ScNbO4 [Pnc2], Zr substituting for Sc (ZrSc) | r2SCAN with HSE06 band edges (remark: further charges may be stable) | zero phonon line (hole capture at charge 0): 4.17 eV | relaxation energy (hole capture at charge 0): 0.79 eV | mean phonon energy (hole capture at charge 0): 82 meV | lower bound on the Huang Rhys factor (hole capture at charge 0): 9.7 | classical barrier to nonradiative capture (hole capture at charge 0): 3.59 eV | emission peak if radiative (hole capture at charge 0): 3.37 eV
C9H19NO7 [P1] | r2SCAN+rVV10 | elastic constant (C45): -0.6 GPa | elastic constant (C46): -2.1 GPa | elastic constant (C56): 0.0 GPa
Ca6Ag2Ga [Fmmm] | r2SCAN | electrons per atom (filled shells, Ag 4d): 9.9 | band centre from the Fermi level (filled shells, Ag 4d): -4.97 eV | electrons per atom (filled shells, Ga 4s): 1.7 | band centre from the Fermi level (filled shells, Ga 4s): -5.74 eV | electrons per atom (filled shells, Ga 4p): 3.6 | band centre from the Fermi level (filled shells, Ga 4p): -1.17 eV
PbSiP2 [I-42d], (110) surface | r2SCAN+rVV10 | surface energy: 0.66 J/m²
ZrTiNi2Ge4 [P4mm] | r2SCAN+rVV10 | volume: 15.2 Å³ per atom
AlN [R3m], uniaxial [0001] strain of +0.8% | PBEsol | volume: 10.5 Å³ per atom; vs experiment: unstrained AlN (P63mc): volume 10.43 Å³/atom (diffraction)
MgZr3Pt2PdIn2 [Amm2] | PBEsol | density of states within about 0.2 eV of the Fermi level: 0.444 states/eV per atom | shear modulus (Hill average): 59.00 GPa | Young's modulus (Hill average): 155.1 GPa | Poisson's ratio (Hill average): 0.315 | longitudinal speed of sound in a polycrystal: 4.662 km/s | transverse speed of sound in a polycrystal: 2.424 km/s
CsMnVF6 [P-31c] | HSE06 | largest spin moment on one atom: 4.645 μB
Li2GaRhO4 [P2/m] | r2SCAN | hole mass (harmonic mean over directions): 1.994 m_e
MoSeTe on WTe2 | r2SCAN+rVV10 with HSE06 band edges | electron barrier from the lower sheet into the upper: 0.167 eV
RbLiBeCl4 [P2_1/m] | r2SCAN | energy above hull: 20 meV/atom | cohesive energy: 3.59 eV/atom | density: 2.46 g/cm³
MnTeSe4 [C2/m] | r2SCAN with spin–orbit coupling | orbital moments (spins along b, Mn): 0.030 μB
InSbSe4 [P2/m] | r2SCAN with spin–orbit coupling (remark: The undoped crystal's own electrons and holes change the coefficient by 10 μV/K or more up to 10²⁰ per cm³ at 300 K, up to 10²¹ at 600 K and up to 10²¹ at 900 K, and the second set's often at heavier doping and lower temperature too. Those values, of which some even have their sign reversed, hang on the overlap, and on giving electrons and holes the same relaxation time. r2SCAN can close a real gap. HSE06 gives these bands a gap of 0.11 eV) | undoped conductivity over relaxation time (300 K): 14 ×10¹⁸ per Ω m s | undoped conductivity over relaxation time (600 K): 17 ×10¹⁸ per Ω m s | undoped conductivity over relaxation time (900 K): 21 ×10¹⁸ per Ω m s
CsRbLiInH6 [P3m1], (0001)-plane biaxial strain: -0.8% | r2SCAN | lowest optical phonon at the zone centre (negative if imaginary): 45.85 cm⁻¹ | mean electronic relative permittivity: 3.320 | long-wavelength refractive index (mean over directions): 1.822 | birefringence (extraordinary less ordinary index): 0.060
BaMgF6 [C2/m] | r2SCAN | formation energy: -2.94 eV per atom
Cs2PtF6 [Fm-3m] | r2SCAN | electron effective mass: 2.63 electron masses